## La3Cu2Ag (P4/mmm)
DFT-r2SCAN results
V_zz(Cu): 0.15 ×10²¹ V/m²
EFG asymmetry (Cu): 0.00
unsigned quadrupole coupling constant (QCC) of Cu: 0.818 MHz
max. NQR freq. (Cu): 0.409 MHz
V_zz(Ag): -0.57 ×10²¹ V/m²
EFG asymmetry (Ag): 0.00

## perovskite GdScO3
r2SCAN (on a learned potential's structures, which DFT didn't relax again where its forces were small, with any size correction from that potential's own relaxations) results
remark: here with no correction for the supercell's size
3D O vacancy migration barrier: 0.64 eV

## Zr2AgIn (Cmmm)
SG4 results
DOS within ~0.4 eV of E_F: 0.779 states/eV per atom

## NaSb (P21/c)
PET-OMAD-S (machine-learned potential) results
enthalpy of formation: -0.32 eV atom⁻¹
observed: formation enthalpy = -64 kJ/mol (298 K, thermochemical tables)

## Cu3MnTe4 (P-43m)
r2SCAN+rVV10 results
mean atomic volume: 23.8 A^3/atom

## Al3PTe2 (I4/mmm)
DFT-r2SCAN results
remark: doubtful: this method may have relaxed the cell to another structure than the given one
DOS within ~0.2 eV of E_F: 0.208 states/eV per atom

## Hf4ZnAlC2 (P-6m2)
DFT-r2SCAN results
elastic tensor component C11: 296 GPa
elastic tensor component C12: 81.3 GPa
elastic tensor component C13: 65.0 GPa
elastic tensor component C33: 244 GPa

## Ir4InSn6 (I-42m)
DFT-r2SCAN results
incompressibility: 126 GPa

## Ba2GaSbN (P2_1/m)
r2SCAN+rVV10 results
absorption cross section per unit volume of a small sphere in water from 400 to 700 nm: 12 μm²/μm³
absorption cross section per unit volume of a small sphere in water from 700 to 1350 nm: 5.9 μm²/μm³

## TaCo3 (P63/mmc), Rh substituting for Co, 1 in 18
DFT (LDA) results
DOS within ~0.4 eV of E_F: 1.162 states/eV per atom

## NbPdSi (Pnma)
HSE12 results
calculated band gap E_g: 0.00 eV

## β-MoSi2 (P6_222)
DFT-r2SCAN results
wavenumber of the highest-lying longitudinal polar phonon: 463 cm^-1

## Y4GaAl12 (Im-3m)
DFT-r2SCAN results
Y 4d partial density of states at the Fermi level per eV per Y atom: 0.50
Ga 4s partial density of states at the Fermi level per eV per Ga atom: 0.11
Ga 4p partial density of states at the Fermi level per eV per Ga atom: 0.053
Al 3p partial density of states at the Fermi level per eV per Al atom: 0.24

## CrGeON (Pmc2_1)
DFT-r2SCAN results
net spin moment: 0.00 μ_B/atom

## Ba2CmMoO6 (P-1)
r2SCAN+U results
absolute local spin moment on curium including SOC: 6.09 μB
modulus of the Mo atomic spin moment with SO coupling: 0.52 μB

## clinopyroxene CaZnGe2O6 (C2/c)
DFT-HSE06 results
electronic contribution to the dielectric constant: 3.31
refractive index n: 1.82
birefringence: 0.040
sub-bandgap reflectance: 0.084
electronic polarizability: 12.4 Å³ per formula unit

## Si0.9375Ge0.0625/Ge on Si0.5Ge0.5(110)
HSE06 + spin-orbit coupling results
conduction-band offset (Ge minus Si0.9375Ge0.0625): 0.359 eV
valence-band offset (Si0.9375Ge0.0625 minus Ge): -0.787 eV
calculated energy gap of Si0.9375Ge0.0625: 0.977 eV
calculated energy gap of Ge: 0.548 eV

## Na3ScNp2S6 (C2/m)
DFT-r2SCAN results
calculated minimum direct band gap: 0.77 eV

## SrCaSi (Pnma), at 300 K
DFT-r2SCAN results
lattice thermal conductivity κ_L: 2.5 W/(m·K)
lattice thermal conductivity κ_l in the absence of isotopic disorder: 2.5 W/(m·K)
κ_lat (grain size 100 nm): 1.8 W/(m·K)
phononic thermal diffusivity: 1.9 mm²/s
C_V: 1.30 MJ/(m³ K)
anharmonic phonon line width in % of frequency (heat-capacity-weighted average): 1.7

## Co2Rh3Al3 (P4/mmm)
DFT-HSE06 results
calculated band gap E_g: 0.00 eV

## m-ZrO2, Zr vacancy paired with a Hf substitutional on Zr (V(Zr)–Hf(Zr))
DFT-HSE06 results
remark: the host may rearrange around Hf_Zr–v_Zr(0); the host may rearrange around Hf_Zr–v_Zr(-1); Hf_Zr–v_Zr can rearrange into a lower defect
transition level ε(0/-1) measured from the VBM: 1.95 eV
transition level ε(0/-1) measured down from the CBM: 3.26 eV

## Fe3CoGa (Cm), (001) surface
DFT-r2SCAN results
surface formation energy: 2.08 J/m^2

## FeCoB2 (P2_1/m), P21/m order with 60% unlike pairs
DFT-r2SCAN results
net spin moment: 0.34 μ_B/atom

## K2YInCl6 (R3)
r2SCAN+rVV10 results
energy above hull (E_hull): 66 meV/atom
E_coh per atom: 3.86 eV atom⁻¹
mass density: 2.55 g/cm³